Formula	Symmetry	System	Theory	Mean atomic volume [Å³/atom]	measured
trigonal CdHgSSe	P3m1	-1.6% equibiaxial strain in (0001)	r²SCAN	27	-
monoclinic Na2SrIn2O5	C2/m	-	r²SCAN	13	-
rhombohedral Rb3K2CuAsP	R3m	-	HSE	32	-
trigonal K2BaMnV2O8	P-3m1	-	r²SCAN	15	volume 15.02 Å³/atom (293 K, diffraction)
orthorhombic Ru3Cu	Pmmm	-	GGA-PBEsol	13	-
monoclinic RbKCuBr4	P2_1/m	-	r²SCAN+rVV10	32	-
Cr3Te4	Pm-3m	-	r²SCAN	25	-
cubic LiNiAl2	Fm-3m	-	r²SCAN+rVV10	12	-